First-principles data

zinc-blende InP (F-43m), at 6 GPa by LDA => calculated minimum direct band gap 0.937 eV; vs experiment: InP (cubic (-43m), F-43m) at ambient pressure: band gap = 1.35 eV
Ti2BeSi (Amm2) by r²SCAN => net magnetic moment μ 0.00 μB per atom
trigonal CaCl₆Mg₂ (P3̄1m) by r2SCAN+rVV10 => E_form -2.40 eV/atom
monoclinic F₇HfPb (Pm) by r²SCAN => E_form -3.22 eV/atom
tetragonal MgS₂Zr (P4/mmm) by PBEsol => volume 17.4 Å3/atom
zircon-type lanthanum orthovanadate by PBEsol => volume 14.9 Å3/atom; vs experiment: LaVO4 (P21/c): volume = 13.91 Å³/atom (diffraction)
hexagonal As₇Co₃Na₂Ni₉ (P6̄) by r²SCAN => highest magnetic moment on any atom 1.68 Bohr magnetons, magnitude of the spin polarization at the Fermi level 19 %
CuGaO2 (Cmc21), +0.8% uniaxial strain along [001] by LDA => calculated energy band gap 0.00 eV; vs experiment: unstrained CuGaO2 (phase not stated): optical gap = 3.6 eV (direct absorption edge, at F and L points)
In2O3 (P-3m1) by PBE (remark: doubtful) => static dielectric constant ε0 46.6
CsCl-type IrGa (Pm-3m) by PBEsol => G_VRH 49.04 GPa, Hill Young's modulus EH 137.9 GPa, stiffness matrix element C11 281.3 GPa, stiffness matrix element C12 227.5 GPa, stiffness matrix element C44 73.20 GPa, Poisson's ratio (Hill) 0.406
cubic Br₆Cs₂Fe (Fm3̄m) by PBE => highest magnetic moment on any atom 3.33 Bohr magnetons, μ0M 0.14 T, magnitude of the spin polarization at the Fermi level 89 %
KCd2GaTe4 (I-4) by r²SCAN => net magnetic moment μ 0.00 μB per atom